compound & symmetry & case & functional & remark & volume per atom [Å³ per atom] & expt. \\
\hline
hafnium tritelluride & No. 11 & - & r2SCAN+D3(BJ) & - & 29.1 & - \\
BaTe & Pm-3m & at 1.5 GPa & r2SCANh & - & 36.6 & BaTe (Fm-3m) at ambient pressure: volume = 42.62 Å³/atom (diffraction) \\
RbNaO & No. 166 & - & TPSS & doubtful: it relaxed to a cell whose proportions differ from the given one's by over 8% & 24.5 & - \\
PtTe & P63/mmc & - & DFT-PBEsol & - & 21.3 & volume = 19.93 Å³/atom (diffraction) \\
Mg3CdZn4S8 & P3m1 & - & PET-OMAD-S (machine-learned potential) & - & 21.1 & - \\
CuZnO$_{2}$ & No. 12 & - & r2SCAN+U & - & 9.9 & - \\
AlIn$_{3}$GeO$_{8}$ & No. 8 & - & r2SCAN+rVV10 & - & 12.0 & - \\
Ca$_{2}$AuGe$_{2}$ & No. 12 & - & DFT-PBEsol & - & 22.0 & - \\
Li8PuO6 & R-3 & - & r2SCAN+U & - & 9.6 & - \\
In$_{2}$Zr$_{3}$Te$_{6}$ & No. 12 & - & r2SCAN+rVV10 & - & 30.7 & - \\
Ca$_{4}$P$_{2}$O & No. 139 & - & DFT-PBEsol & - & 21.1 & - \\
MoCo$_{8}$ & No. 139 & - & DFT-PBEsol & - & 10.7 & - \\
Y2C3N6 & C2/m & -1.2% biaxial strain in the (001) plane & DFT-HSE06 & - & 12.5 & - \\
Bi$_{3}$O$_{2}$F$_{5}$ & No. 62 & - & DFT-r2SCAN & - & 14.7 & - \\
C$_{5}$H$_{3}$Br$_{2}$Cl$_{2}$HgN & No. 14 & - & r2SCAN+rVV10 & - & 17.0 & volume = 17.93 Å³/atom (293 K, diffraction) \\
Cs$_{2}$Sn$_{5}$Si$_{3}$B$_{16}$N$_{16}$F$_{24}$ & No. 1 & - & DFT-HSE06 & - & 16.3 & - \\
Sc$_{3}$TaAl$_{8}$ & No. 160 & - & DFT-r2SCAN & - & 17.2 & - \\
TaCuZn & No. 107 & - & DFT-r2SCAN & - & 14.3 & - \\
CaSnWO6 & P312 & - & DFT-r2SCAN & - & 13.4 & - \\
CaCdF4 & P4/mmm & 1 + 1 superlattice & DFT (LDA) & - & 12.8 & - \\
BaAg2 & P6/mmm & - & DFT-r2SCAN & - & 29.8 & BaAg2 (Imma): volume = 27.99 Å³/atom (293 K, diffraction) \\
Lu2C3N6 & R-3c & - & MS-PBEl & doubtful: the cell isn't fully relaxed & 15.6 & volume = 15.13 Å³/atom (293 K, diffraction) \\
AgTaF8 & P-1 & - & r2SCAN+rVV10 & - & 16.9 & - \\
TiNb$_{2}$Sn & No. 131 & - & DFT-r2SCAN & - & 18.5 & - \\
Cs2PbZnO4 & I-4 & - & DFT-r2SCAN & - & 20.2 & - \\
Mn$_{2}$IrCo$_{2}$PdGa$_{2}$ & No. 115 & at 4 GPa & DFT-r2SCAN & - & 12.8 & - \\
Zr$_{2}$NbCdB$_{4}$ & No. 187 & - & DFT-r2SCAN & - & 12.9 & - \\
FrTaTeO$_{6}$ & No. 74 & - & r2SCANh & - & 15.2 & - \\
AgBi$_{2}$SbS$_{5}$ & No. 36 & - & r2SCAN+rVV10 & - & 24.5 & - \\
TiSiGe & No. 43 & - & DFT (LDA) & - & 14.3 & - \\
Si$_{5}$Ge$_{6}$C & No. 6 & at 1.5 GPa & PET-OMAD-S (machine-learned potential) & - & 19.1 & - \\
Ti$_{2}$Zn$_{2}$Al & No. 65 & - & DFT-r2SCAN & - & 15.4 & - \\